| compound | symmetry | case | method | remark | result | measured |
|---|---|---|---|---|---|---|
| L10 MnPt(110) deposited on orthorhombic Bi2SiO5(100) | - | - | r2SCAN+rVV10 with HSE06 band edges | this method failed a lab check: a barrier's change between two metals on one substrate | Schottky barrier Φn 1.94 eV; Schottky barrier Φp 1.80 eV | - |
| khatyrkite (CuAl2) | - | - | DFT (r2SCAN) | - | elastic shear modulus 43 GPa; modulus of elasticity 114 GPa | shear modulus 41.4 GPa (4.2 K, ultrasonic pulse-echo), Young's modulus 105 GPa (body-centred tetragonal) |
| La2PS | P4/mmm | - | r2SCAN+rVV10 | - | unscreened Drude plasma frequency ħω_p 4.30 eV; ħω of the lowest plasmon 1.50 eV; width of the transparency window above the plasmon 0.14 eV; solar-weighted absorptance of an optically thick sample 58 %; daylight transmittance of a 10 nm film 65 %; spectral extent of optical hyperbolicity 0.00 eV | - |
| Sc2TeSe | P1 | - | DFT (r2SCAN) | - | relative energy vs. the R3m ordering with 40% heteroatomic pairs 61.22 meV per atom | - |
| Mo2NCl8 | P2/c | - | hybrid DFT (HSE06) | - | maximum magnitude of the atomic-sphere moment μ(Mo) 0.58 μ_B | - |
| BiSeI | Pnma | at 300 K | r2SCAN+rVV10 | - | upper cut-off frequency enclosing 50% of the integrated spectral thermal conductivity κ(ω) 30 cm⁻¹; upper cut-off frequency enclosing 90% of the integrated spectral thermal conductivity κ(ω) 81 cm⁻¹ | - |
| Sc4Rh2Pd | R-3m | - | DFT (r2SCAN) | - | average partial charge on scandium by Bader partitioning 1.50 e; average partial charge on rhodium by Bader partitioning -2.28 e; average partial charge on palladium by Bader partitioning -1.44 e | - |
| ZrNbCu | P4/nmm | - | DFT (r2SCAN) | - | enthalpy of formation -0.08 eV per atom | - |